## hexagonal B3Ru7 [P6_3mc, No. 186]
r2SCAN results
volume: 11.3 A^3/atom
expt.: volume = 11.37 Å³/atom (diffraction)

## NiAs-type IrSn [P6_3/mmc, No. 194], biaxially strained by +0.8% in the (0001) plane
r2SCAN results
volume: 19.6 A^3/atom
expt.: unstrained IrSn (P63/mmc): volume = 19.05 Å³/atom (diffraction)

## UMoB4 [Cmmm], no spin
r2SCAN results
volume: 10.4 A^3/atom

## tetragonal dihafnium silicide (Hf2Si) [I4/mcm, No. 140]
PBE results
volume: 18.7 A^3/atom

## tetragonal ordered K0.5Na0.5N3 [I422, No. 97]
r2SCAN results
volume: 14.6 A^3/atom

## monoclinic Al2ReTcTh2 [Cm, No. 8]
r2SCAN+rVV10 results
volume: 19.8 A^3/atom

## Co2P3O10 [P21/m]
r2SCANh results
volume: 11.2 A^3/atom

## Pt2Ga3 [P-3m1], +1.5% biaxial strain in the (0001) plane
PBEsol results
volume: 16.5 A^3/atom
expt.: unstrained Pt2Ga3 (P-3m1): volume = 15.95 Å³/atom (diffraction)

## RuCoSi4 [R-3m], at 6 GPa
MACE-MPA-0 (machine-learned potential) results
remark: doubtful: it relaxed to a cell whose proportions differ from the given one's by over 8%
volume: 13.6 A^3/atom

## ruthenium (Ru)
PET-OMAD-S (machine-learned potential) results
volume: 13.3 A^3/atom
expt.: volume = 13.57 Å³/atom (diffraction)

## orthorhombic ordered Ga0.4Al0.6Sb [Imm2, No. 44]
PBEsol results
volume: 29.0 A^3/atom

## α-quartz SiO2 [P3121]
BKS (force field) results
volume: 12.7 A^3/atom
expt.: volume = 12.56 Å³/atom (diffraction)

## tetragonal LiSi2Y2 [P4/mbm, No. 127]
PBE results
volume: 21.4 A^3/atom

## CuAu-ordered In0.5Ga0.5Sb
PBE results
volume: 33.0 A^3/atom

## trigonal AlBaHPb [P3m1, No. 156]
r2SCAN+rVV10 results
volume: 24.8 A^3/atom

## rhombohedral CuLaSe2 [R-3m, No. 166]
SevenNet-l3i5 (machine-learned potential) results
volume: 33.9 A^3/atom
expt.: CuLaSe2 (P21/c): volume = 23.06 Å³/atom (diffraction)

## cubic NiPd3Sb4Sc4 [P-43m, No. 215]
LDA results
volume: 19.5 A^3/atom

## tetragonal Ga4LiNi2 [P4/mmm, No. 123]
r2SCAN results
volume: 13.5 A^3/atom

## tetragonal GePdPt [I-4m2, No. 119]
PBEsol results
volume: 16.2 A^3/atom

## Cs2GaTeI3 [Amm2]
r2SCAN+rVV10 results
volume: 43.5 A^3/atom

## cubic InLi2Pt [F-43m, No. 216]
PBEsol results
volume: 15.6 A^3/atom

## niobium (Nb)
PET-OMAD-S (machine-learned potential) results
volume: 17.5 A^3/atom
expt.: volume = 18.07 Å³/atom (diffraction)

## tetragonal NpRu2Si2 [I4/mmm, No. 139]
r2SCAN results
volume: 16.8 A^3/atom
expt.: volume = 16.33 Å³/atom (diffraction)

## MgGeN2 [I-42d]
PBEsol results
volume: 11.8 A^3/atom